Simulation summary

* NbSe₆Ti₂ in C2/m: r2SCAN+rVV10 ρλ along the worst axis 206 ×10⁻¹⁶ Ω m²
* Bi₃₄Br₃₇Ir₃ in P1: r2SCAN+rVV10 distance between the nearest bismuth and iridium atoms 2.67 Å, distance between the nearest bismuth and bromine atoms 2.88 Å, distance between nearest bismuth atoms 2.96 Å
* Ni3S2 in Cmcm: r²SCAN C44 55.0 GPa, C55 55.7 GPa, C66 30.6 GPa
* Ga₂NiRh₄Y in P4/mmm, neutral antisite Rh on the Ni sublattice, 32-atom cell: PBEsol+DMFT largest screened d-shell local moment in the paramagnetic phase 0.629 μB, largest instantaneous d-shell moment m_inst 1.280 μB
* Pd₅In₃ deposited on AlGaN₂(0001): r2SCAN with HSE06 band edges (remark: this method failed its lab check) Schottky barrier to the conduction band 1.69 eV, Schottky barrier to the valence band 2.49 eV
* Pt4Sb in I4/m: TM ΔHf -0.2 eV atom⁻¹
* AuFe₅Pt₄ in P4/mmm: r²SCAN B0 204 GPa
* Rb2Na2TeSe in P4mm: r2SCAN+rVV10 me* (∥ ab) 0.27 m_e, effective mass of electrons along the crystallographic c axis 0.25 m_e
* ErFe₂Si₂ in I4/mmm, -1% biaxial strain in the (001) plane: GGA-PBEsol lattice parameter along the a axis 3.849 Å, mass per unit volume 7.817 g cm⁻³, mean distance to the closest neighbouring atom 2.395 Å, shortest bond length from Fe to its first coordination sphere 2.246 Å, d_max from Fe to its first coordination shell 2.246 Å; vs experiment: unstrained ErFe2Si2 (I4/mmm): a = 3.882, c = 9.876 Å (293 K, powder diffraction)
* ClCsHI in Pm: r2SCAN+rVV10 conduction-band effective mass at 11° from the normal to the (001) plane 0.43 m_e, electron effective mass along b 0.45 m_e, electron m* at 11° relative to the a axis 0.72 m_e
* In₄N₁₂P₆S in Cm: r²SCAN refractive index nb (E ∥ b) 2.314, refractive index for light polarized at θ = 88° from z and φ = 180° from x 2.330, refractive index for light polarized at θ = 2° from z and φ = 0° from x 2.404
* CrMg₂Nb₂O₈ in C2/c: r2SCAN+U ΔHf -2.9 eV atom⁻¹
* B₂F₄ in P2₁/c: r2SCAN+rVV10 distance between the nearest boron and fluorine atoms 1.32 Å
* SeZn in R3m: r²SCAN band gap Eg neglecting spin-orbit coupling (r2SCAN) 1.90 eV; vs experiment: SeZn (F-43m): band gap = 2.82 eV
* Cr₃NNi₂ in P4₁32: r²SCAN (remark: metallic, and in good metals electrons carry most of the heat) Pugh's ductility index (B/G) 1.44, longitudinal sound velocity 6.37 km s⁻¹, shear-wave speed cs 3.82 km s⁻¹, mean sound velocity vm 4.23 km s⁻¹, Debye characteristic temperature 570 K, κ_min 1.6 W m-1 K-1
* interstitial H at the TiC(111)/4H-SiC(0001̄) interface, 3.05×10¹⁴ per cm²: r²SCAN (remark: a lone dopant may differ; an idealized interface; this method failed its lab check on Si and Ge) relative energy of the interstitial in the interior of 4H-SiC (main interface site = 0) 1.89 eV, energy difference, interfacial interstitial minus principal interface site 0.00 eV, E(interstitial in TiC bulk) − E(main interface site) -0.16 eV
* CuZn2Ta2O8 in C2/c: r²SCAN m*_DOS (electrons) 1.8 m_e, effective DOS Nc (T = 300 K) 6.2e+19 per cm³, energy difference from the first conduction band to the next with the same spin 0.13 eV, opposite-spin CB edge relative to the overall CB minimum 2.60 eV, effective mass (holes) 12 m_e, valence-band density-of-states effective mass 6.0 m_e
* distorted perovskite HfS₃Sr, Sr-site Sc, 1 in 8: AM05 (remark: doubtful: it includes the strain energy of another functional's geometry) substitution energy 1.3 eV
* Ti3C2Sb in P63/mmc: r²SCAN shear modulus 97 GPa, E-modulus 245 GPa
* AlO₃Sn in P3̄1m: r²SCAN √⟨u_c²⟩ of Al at 298 K 0.080 Å, rms displacement of Al perpendicular to c at 298 K 0.062 Å, √⟨u_c²⟩ of Sn at 298 K 0.063 Å, rms displacement of Sn perpendicular to c at 298 K 0.068 Å, √⟨u_c²⟩ of O at 298 K 0.090 Å, rms displacement of O perpendicular to c at 298 K 0.073 Å
* Ni₂VZn in Fm3̄m: r²SCAN ΔHf -0.2 eV atom⁻¹
* ZrAl₃(001)/Na₃AgO₂(001): r2SCAN+rVV10 shortest film–substrate distance 1.94 Å, interfacial dipole shift 3.74 eV
* HfIr6Si4 in P-6m2: r²SCAN Hf-site Vzz -13.1 ×10²¹ V/m², hafnium electric field gradient (EFG) asymmetry parameter 0.00, absolute value of eQV_zz/h at the hafnium nucleus 1065 MHz, highest pure quadrupole resonance frequency of hafnium 228 MHz
* C12H18N2O3S in P-1: HSE calculated Eg 5.0 eV
* AuCu₂Ni in P4/mmm: r²SCAN plasma frequency 5.94 eV, r.m.s. Fermi speed 6.96 ×10⁵ m/s, ρ·λ 9.85 ×10⁻¹⁶ Ω m², minimum plasma frequency 5.59 eV, max. plasma freq. 6.58 eV, product of resistivity and electron mean free path along the most favourable axis 8.31 ×10⁻¹⁶ Ω m²
* MgCu2-type Zn₂Zr(100) surface, 2 Zn termination above Zr and, on the other side, Zr termination above 2 Zn: r²SCAN avg. surface energy γs 1.83 J/m², half the trace of the mean surface stress tensor (tensile positive) 1.6 N/m
* Ce₃Mn₂N₃P₂ in I4/mmm: r²SCAN volume magnetization μ0M 0.088 T, spin polarization at EF -79 %
* LaN₃O₃SrTa₂ in P1: r²SCAN C44 123 GPa, C55 120 GPa, C66 115 GPa, C14 -2.4 GPa, C15 -3.4 GPa, C16 -18.8 GPa
* Pt₂SnTb in P6₃/mmc: r²SCAN ρλ along the worst axis 23.6 ×10⁻¹⁶ Ω m²
* Ta5Ga2Sb in Fmmm: r²SCAN D(EF) with spin-orbit interaction 0.45 per eV per atom
* P4/mmm TiAlN2(001) [rock salt (100)] on P63/m LaBr3(10-11): r2SCAN+rVV10 shortest film–substrate distance 2.72 Å, interfacial dipole shift -2.28 eV
* Ca₃CeN₆Np₂ in C2/m: HSE calculated Eg 1.4 eV